First-principles data

We ran r2SCAN with spin–orbit coupling on C17H17O5P in P21 and found that its energy separation of the spin-split valence bands is 0.00 meV and its magnitude of the conduction-band spin splitting is 0.00 meV. In experiments on YVO4 (I41/amd), the thermal conductivity is 8.9 W/(m K) (in the basal plane, 295 K, quasi-one-dimensional flash method). When YVO4 in I41/amd (temperature: 300) is calculated with DFT (r2SCAN), the LTC in the direction of easiest heat flow at 300 K from the phonon Boltzmann equation at the r2SCAN level is 11.47 W/m-K, the direction-averaged phonon thermal conductivity of the isotopically pure crystal at 300 K from the Boltzmann transport equation with r2SCAN is 9.24 W/m-K, the four-phonon contribution to the total scattering rate of heat-carrying phonons at 300 K (BTE, r2SCAN) is 7.8 %, the phonon MFP at 50% of cumulative κL at 300 K from the Boltzmann transport equation with r2SCAN is 23.2 nm, the a-axis lattice thermal conductivity at 300 K (r2SCAN, phonon BTE) is 8.10 W/m-K and the lattice contribution to the thermal conductivity along b at 300 K (Boltzmann transport, r2SCAN meta-GGA) is 8.10 W/m-K. We ran DFT (r2SCAN) on Mg2Zn in Pnma and found that its formation energy is -0.1 eV/atom. We ran DFT (LDA) on Ba2CdO3 in P-3m1 and found that its lowest zone-center optical phonon frequency (negative if imaginary) is 67.60 1/cm.